{"compound": "ZrOF2", "space_group": "Pca21", "system": "holes", "method": "HSE06 + SOC", "Seebeck coefficient (1e+18 cm⁻³ doping, 600 K) [uV/K]": 739, "Seebeck coefficient (1e+19 cm⁻³ doping, 600 K) [uV/K]": 541, "Seebeck coefficient (1e+20 cm⁻³ doping, 600 K) [uV/K]": 344, "Seebeck coefficient (1e+21 cm⁻³ doping, 600 K) [uV/K]": 161}
{"compound": "ordered ZnGe0.5Si0.5P2", "space_group": "I-4", "system": "Zn-site Tb, on the 2c site with fractional coordinates (0, 0.5, 0.25)", "method": "r2SCAN with HSE06 band edges", "E_ZPL (hole capture, initial charge 0) [eV]": 1.70, "E_rel (h⁺ capture at q = 0) [eV]": 0.08, "emission peak energy for radiative hole capture in charge state 0 [eV]": 1.62, "free-to-bound emission linewidth at 300 K (hole capture in charge state 0) [eV]": 0.15}
{"compound": "GaS8W4", "space_group": "F-43m", "method": "DFT (r2SCAN)", "calculated fundamental gap including spin–orbit effects [eV]": 0.00}
{"compound": "Fm-3m Pt(111) on I4/mmm Na4OI2(001)", "method": "r2SCAN+rVV10", "shortest nearest-neighbor distance across the interface [Å]": 2.77, "interface dipole potential [eV]": 1.89}
{"compound": "AuSbTe", "space_group": "C2/c", "system": "T/K = 300", "method": "r2SCAN+rVV10", "third-order anharmonic force in classically sampled thermal configurations as a percent of the harmonic force": 21, "100 × τ_4ph⁻¹/τ_total⁻¹ for heat-carrying modes": 12, "percent of lattice heat conduction due to interband phonon tunneling": 3}
{"compound": "CoF6Rb", "space_group": "R-3m", "system": "at the lattice parameters of RbIrF6", "method": "hybrid DFT (HSE06)", "magnetic moment [μ_B/atom]": 0.25}
{"compound": "C16H32N2O9", "space_group": "C2", "method": "hybrid DFT (HSE06)", "calculated band gap [eV]": 6.63}
{"compound": "HfIrMgRh", "space_group": "F-43m", "method": "DFT (r2SCAN)", "Hf–Rh nearest-neighbor distance [Å]": 2.75, "Mg–Ir nearest-neighbor distance [Å]": 2.75, "Mg–Rh nearest-neighbor distance [Å]": 2.75}
{"compound": "Ba2MgP2", "space_group": "Ibam", "method": "r2SCAN+rVV10", "root-mean-square displacement of Ba along one axis at 298 K [Å]": 0.118, "root-mean-square displacement of Mg along one axis at 298 K [Å]": 0.108, "root-mean-square displacement of P along one axis at 298 K [Å]": 0.111}
{"compound": "InSiTe3", "system": "2D sheet", "method": "vdW-DF3-opt2", "EA [eV]": 4.66}
{"compound": "LiCa2CeSeS3", "space_group": "Amm2", "method": "DFT (r2SCAN)", "volume [Å3/atom]": 23.7}
{"compound": "Mg3Si6P8", "space_group": "P4332", "system": "Ge on P's site, site 8c at 0.35 0.35 0.35, in the growth that favours it most", "method": "r2SCAN with HSE06 band edges", "E_f(q = +1, E_F = E_VBM) [eV]": 1.40, "E_f(q = 0, E_F = E_VBM) [eV]": 1.58, "E_f(q = -1, E_F = E_VBM) [eV]": 2.26}
{"compound": "amorphous Ge28Sb17Te55", "method": "r2SCAN+D3", "remark": "a learned potential made the glass", "formation energy [eV atom⁻¹]": 0.0198}
{"compound": "L12 AgPt3", "space_group": "Pm-3m", "method": "r2SCAN-L", "density of electronic states g(E) within roughly 0.4 eV on either side of the Fermi level [states/eV per atom]": 0.857}
{"compound": "Th2N2Se", "space_group": "P-3m1", "method": "DFT (r2SCAN)", "ion-clamped dielectric constant": 7.39, "ionic part of the relative permittivity": 14.1, "index of refraction (n)": 2.72, "refractive index anisotropy (Δn)": 0.042, "reflectance in the transparent region below the gap": 0.213, "clamped-ion polarisability [Å³ per formula unit]": 16.5}
{"compound": "ordered Al0.5Ga0.5N", "space_group": "P4/mmm", "system": "3/3 superlattice", "method": "DFT (PBEsol)", "orientation-averaged phonon thermal conductivity at 300 K [W/mK]": 14.37, "lattice contribution to the thermal conductivity normal to the c axis at 300 K [W/mK]": 15.88, "lattice thermal conductivity in the c direction at 300 K [W/mK]": 11.36, "direction-averaged lattice contribution to the thermal conductivity at 300 K with every element isotopically pure [W/mK]": 14.43}
{"compound": "Np2O2Te", "space_group": "I4/mmm", "method": "DFT (r2SCAN)", "effective hole mass parallel to the ab plane [m_0]": 7.7, "hole effective mass along the c axis [m_0]": 7.4}
{"compound": "SSb3Zr5", "space_group": "P63/mcm", "system": "Sn at infinite dilution", "method": "DFT (r2SCAN)", "remark": "it replaces Sb", "enthalpy of solution at saturation [eV]": -0.03, "solute relaxation volume [Å³ per solute atom]": 0.5}
{"compound": "Al5AsGaP5", "space_group": "P3m1", "system": "-2.4% biaxial strain parallel to (0001)", "method": "hybrid DFT (HSE06)", "cell length a [Å]": 3.798, "unit cell dimension c [Å]": 19.33, "crystallographic density D_x [g/cm^3]": 2.988, "average distance from each atom to its closest neighbor [Å]": 2.347, "minimum first-shell distance around Ga [Å]": 2.341, "maximum distance from Ga to its first-shell neighbors [Å]": 2.446}
{"compound": "F5NiPd", "space_group": "P-1", "method": "r2SCAN+U", "Pugh's ductility index (B/G)": 1.92, "speed of sound (longitudinal) [km s⁻¹]": 3.82, "shear-wave speed c_s [km s⁻¹]": 2.12, "average elastic wave velocity v_m [km s⁻¹]": 2.36, "T_D [K]": 296, "minimal lattice thermal conductivity (k_min) [W/mK]": 0.80}
{"compound": "BeCl4GaK", "space_group": "P21/m", "method": "r2SCAN+rVV10", "electron mass parallel to the b-axis [m_0]": 1.0, "electron mass in a direction 6° away from the perpendicular to the b–c plane [m_0]": 2.1, "effective electron mass at 6° to the c direction [m_0]": 3.2}
{"compound": "CuGaI4", "space_group": "I-4", "method": "r2SCAN + SOC", "900 K intrinsic carrier concentration [cm⁻³]": 4.8e+15}
{"compound": "Cd3BeSe4", "space_group": "I-42m", "system": "carriers: holes, per-atom: 0.05", "method": "DFT (r2SCAN)", "r2SCAN superconducting transition temperature at a doping of 0.05 holes per atom [K]": 0.0, "anisotropic T_c at a doping of 0.05 holes per atom (r2SCAN) [K]": 0.0, "electron-phonon coupling strength calculated with r2SCAN at a hole concentration of 0.05 per atom": 0.224, "logarithmic average phonon frequency ω_log at 0.05 holes per atom in r2SCAN [meV]": 12.1}
{"compound": "Ni4Y2Zn5", "space_group": "Fmmm", "method": "DFT (r2SCAN)", "4d orbital population per Y atom (occupied states)": 2.4, "occupied Y 4d band center relative to the Fermi level [eV]": -2.26, "3d orbital population per Ni atom (occupied states)": 9.0, "occupied Ni 3d band center relative to the Fermi level [eV]": -1.60, "3d orbital population per Zn atom (occupied states)": 10, "occupied Zn 3d band center relative to the Fermi level [eV]": -7.39}
{"compound": "TaMn2", "space_group": "P63/mmc", "method": "HSE06+D3", "volume [Å3/atom]": 15.2, "expt.": "volume 13.26 Å³/atom (diffraction)"}
{"compound": "CaNb2Ir2", "space_group": "I4/mmm", "method": "DFT (r2SCAN)", "B_0 [GPa]": 157}
{"compound": "Ba2EuO8V2", "space_group": "R-3m", "method": "DFT (r2SCAN)", "magnitude of the Eu quadrupole coupling constant [MHz]": 506, "frequency of the uppermost Eu NQR line [MHz]": 152, "V_zz at the V nucleus [×10²¹ V/m²]": -0.40, "η of the EFG at V": 0.00, "magnitude of the V quadrupole coupling constant [MHz]": 0.500, "frequency of the uppermost V NQR line [MHz]": 0.107}
{"compound": "AlIrLa", "space_group": "Pbcm", "method": "DFT (r2SCAN)", "volume [Å3/atom]": 21.5}
{"compound": "BaCa2MgO8Si2", "space_group": "P-3", "system": "O vacancy, 6g site at (0.12, 0.35, 0.68), under growth conditions most favorable to the defect", "method": "r2SCAN with HSE06 band edges", "remark": "further charges may be stable", "E_f(q = +2, E_F = E_VBM) [eV]": -5.50, "E_f(q = +1, E_F = E_VBM) [eV]": -1.83, "E_f(q = 0, E_F = E_VBM) [eV]": 1.42, "E_f(q = -1, E_F = E_VBM) [eV]": 8.04, "E_f(q = -2, E_F = E_VBM) [eV]": 14.69}
{"compound": "MoOCl3", "space_group": "P21/c", "method": "r2SCAN+U+rVV10 and HSE06", "static relative permittivity": 4.9}
{"compound": "ordered In0.5Al0.5P0.25Sb0.75", "space_group": "P3m1", "method": "hybrid DFT (HSE06)", "lowest zone-center optical phonon frequency (negative if imaginary) [cm⁻¹]": 34.78}
{"compound": "Cu4Ge2Zr3", "space_group": "P-62m", "method": "DFT (r2SCAN)", "F_vib(50 K) [meV/atom]": 31, "F_vib(100 K) [meV/atom]": 28, "F_vib(200 K) [meV/atom]": 11, "F_vib(298 K) [meV/atom]": -17, "F_vib(600 K) [meV/atom]": -147, "F_vib(1000 K) [meV/atom]": -378}